orthorhombic ZrTiZn4 (space group Pmmm) by r2SCAN meta-GGA => energy above hull 66 meV/atom, cohesive energy 2.98 eV/atom, states at Fermi level 0.64 per eV per atom, unenhanced Sommerfeld coefficient 9.00 mJ/(mol K²), density 6.93 g/cm³
rhombohedral V2AlC (space group R3m) by r2SCAN meta-GGA => superconducting gap 0.075 meV, London penetration depth 56 nm, coherence length 680 nm, Sommerfeld coefficient with phonon enhancement 9.0 mJ/(K² mol of formula units), states of both spins at Fermi level 0.68 per eV per atom, plasma energy 4.2 eV [expt.: V2AlC (MAX phase, P63/mmc): Sommerfeld coefficient = 9.08 mJ/(mol K²) (low-temperature heat capacity)]
tetragonal ZrMoN (space group P4/nmm) by PBEsol+DMFT => electronic heat capacity coefficient γ 3.054 mJ/(mol K²)
cubic Ca6Mg2O (space group Fm-3m) by PET-OMAD-S (machine-learned potential) => lowest optical phonon at the zone centre (negative if imaginary) 53.10 cm⁻¹, mean linear thermal expansion coefficient at 300 K 20.91 10⁻⁶/K, mean Grüneisen parameter at 300 K 1.265, heat capacity at constant pressure at 300 K 218.61 J/(mol K), entropy at 298.15 K 312.21 J/(mol K)
hexagonal Ca3PdGa3Ge2 (space group P-62m) by r2SCAN meta-GGA => energy above hull 18 meV/atom, cohesive energy 3.64 eV/atom, states at Fermi level 0.27 per eV per atom, unenhanced Sommerfeld coefficient 5.67 mJ/(mol K²), density 5.30 g/cm³
tetragonal PtNiSn2 (space group P4mm) by PBEsol+DMFT => electronic heat capacity coefficient γ 3.844 mJ/(mol K²)
monoclinic Mo2Ir3Co3 (space group Pm) by PBEsol+DMFT => electronic heat capacity coefficient γ 29.568 mJ/(mol K²)
monoclinic Na2Cu2ZrS4 (space group C2/m) by r2SCAN meta-GGA => vibrational entropy (50 K) 29.7 J/(mol K), vibrational entropy (100 K) 97.2 J/(mol K), vibrational entropy (200 K) 212.4 J/(mol K), vibrational entropy (298 K) 292.5 J/(mol K), vibrational entropy (600 K) 443.7 J/(mol K), vibrational entropy (1000 K) 557.1 J/(mol K)
monoclinic MgZn3S4 (space group C2) by r²SCAN, harmonic, at constant volume => harmonic heat capacity at 298 K by r2SCAN 181.6 J/(mol K)
orthorhombic SrCu2In3 (space group Cmcm) by r2SCAN meta-GGA => energy above hull 79 meV/atom, cohesive energy 3.06 eV/atom, states at Fermi level 0.21 per eV per atom, unenhanced Sommerfeld coefficient 2.94 mJ/(mol K²), density 6.93 g/cm³
Ag2CdVS2Te2 (space group Fmm2) by PBEsol+DMFT => electronic heat capacity coefficient γ 35.640 mJ/(mol K²)
HgGeTe (space group P3m1) by r²SCAN+rVV10 => energy above hull 131 meV/atom, cohesive energy 2.41 eV/atom, states at Fermi level 0.21 per eV per atom, unenhanced Sommerfeld coefficient 1.53 mJ/(mol K²), density 8.21 g/cm³, formation energy with spin-orbit coupling 0.031 eV/atom
tetragonal YCo2Si2 (space group I4/mmm) by a learned potential, quasi-harmonic to first order, at constant pressure, without any electrons' part, on a structure that the potential relaxed and DFT didn't => heat capacity at constant pressure at 300 K by a learned potential 109.5 J/(mol K)
orthorhombic Ir2Ni (space group Immm) by DFT (PBEsol) => lowest optical phonon at the zone centre (negative if imaginary) 152.4 cm⁻¹, mean linear thermal expansion coefficient at 300 K 7.064 10⁻⁶/K, mean Grüneisen parameter at 300 K 2.288, heat capacity at constant pressure at 300 K 74.10 J/(mol K), entropy at 298.15 K 99.00 J/(mol K)
orthorhombic TaNb12Ir3 (space group Pmmm) by r2SCAN meta-GGA => energy above hull 6 meV/atom, cohesive energy 7.02 eV/atom, states at Fermi level 0.71 per eV per atom, unenhanced Sommerfeld coefficient 26.9 mJ/(mol K²), density 11.18 g/cm³, formation energy with spin-orbit coupling -0.375 eV/atom
Ca2Cu2Ge (space group C2/c) by r2SCAN meta-GGA => energy above hull 78 meV/atom, cohesive energy 3.53 eV/atom, states at Fermi level 0.24 per eV per atom, unenhanced Sommerfeld coefficient 2.80 mJ/(mol K²), density 4.68 g/cm³
IrPdAl2 (space group P4/mmm) by r2SCAN meta-GGA => energy above hull 50 meV/atom, cohesive energy 5.53 eV/atom, states at Fermi level 0.30 per eV per atom, unenhanced Sommerfeld coefficient 2.88 mJ/(mol K²), density 10.6 g/cm³, formation energy with spin-orbit coupling -0.916 eV/atom
tetragonal Cu2InBSe4 (space group I-4) by r2SCAN meta-GGA => isochoric heat capacity (50 K) 64.0 J/(mol K), isochoric heat capacity (100 K) 121.6 J/(mol K), isochoric heat capacity (200 K) 165.6 J/(mol K), isochoric heat capacity (298 K) 181.6 J/(mol K), isochoric heat capacity (600 K) 194.4 J/(mol K), isochoric heat capacity (1000 K) 197.6 J/(mol K)
MgNi8 (space group I4/mmm) by r2SCAN meta-GGA => energy above hull 60 meV/atom, cohesive energy 4.32 eV/atom, states at Fermi level 1.03 per eV per atom, unenhanced Sommerfeld coefficient 21.87 mJ/(mol K²), density 8.25 g/cm³
monoclinic YMn3Ga9 (space group C2/m) by PBEsol+DMFT => electronic heat capacity coefficient γ 61.76 mJ/(mol K²)
trigonal Mo2SSeTe2 (space group P3m1) by PBEsol+DMFT => electronic heat capacity coefficient γ 1.728 mJ/(mol K²)
pyrochlore La2Hf2O7 (space group Fd-3m) by r²SCAN, quasi-harmonic to first order, at constant pressure, with the electrons' part, if any => heat capacity at constant pressure at 300 K by r2SCAN 227 J/(mol K) [expt.: heat capacity = 229.4 J/(mol K) (298.15 K, adiabatic calorimetry)]
monoclinic Na2Cu2PuTe4 (space group C2/m) by r²SCAN+rVV10 => energy above hull 17 meV/atom, cohesive energy 3.50 eV/atom, states at Fermi level 0.36 per eV per atom, unenhanced Sommerfeld coefficient 7.56 mJ/(mol K²), density 6.39 g/cm³, formation energy with spin-orbit coupling -0.807 eV/atom
tetragonal Ba2SrMg (space group P4mm) by r2SCAN meta-GGA => energy above hull 32 meV/atom, cohesive energy 1.92 eV/atom, states at Fermi level 0.89 per eV per atom, unenhanced Sommerfeld coefficient 8.40 mJ/(mol K²), density 3.06 g/cm³